DFT results

We ran a learned potential, on a structure that the potential relaxed and DFT didn't on ZrP [Fm-3m] and found that its volume after relaxation with a machine-learning interatomic potential instead of DFT is 18.08 Å³/atom, its ΔEf with both energy and relaxation from an ML potential instead of DFT is -1.490 eV per atom and its ML-potential decomposition energy (negative if stable, structure relaxed by the potential and not by DFT) is 37 meV per atom. When it is measured, the volume is 18.30 Å³/atom (diffraction).
We ran a learned potential, on a structure that the potential relaxed and DFT didn't on Ti7Mo2 [P-6m2, No. 187] and found that its volume after relaxation with a machine-learning interatomic potential instead of DFT is 16.75 Å³/atom, its ΔEf with both energy and relaxation from an ML potential instead of DFT is 0.077 eV per atom and its ML-potential decomposition energy (negative if stable, structure relaxed by the potential and not by DFT) is 114 meV per atom.
When Au3Ti8N6 [P63/mmc, No. 194] is calculated with a learned potential, on a structure that the potential relaxed and DFT didn't, the volume after relaxation with a machine-learning interatomic potential instead of DFT is 11.59 Å³/atom, the ΔEf with both energy and relaxation from an ML potential instead of DFT is -1.376 eV per atom and the ML-potential decomposition energy (negative if stable, structure relaxed by the potential and not by DFT) is 37 meV per atom.
When CaLuGe3 [Pmmn] is calculated with a learned potential, on a structure that the potential relaxed and DFT didn't, the volume after relaxation with a machine-learning interatomic potential instead of DFT is 21.37 Å³/atom, the ΔEf with both energy and relaxation from an ML potential instead of DFT is -0.596 eV per atom and the ML-potential decomposition energy (negative if stable, structure relaxed by the potential and not by DFT) is 55 meV per atom.
When Re3H [R-3c] is calculated with a learned potential, on a structure that the potential relaxed and DFT didn't, the volume after relaxation with a machine-learning interatomic potential instead of DFT is 11.39 Å³/atom, the ΔEf with both energy and relaxation from an ML potential instead of DFT is 0.029 eV per atom and the ML-potential decomposition energy (negative if stable, structure relaxed by the potential and not by DFT) is 32 meV per atom.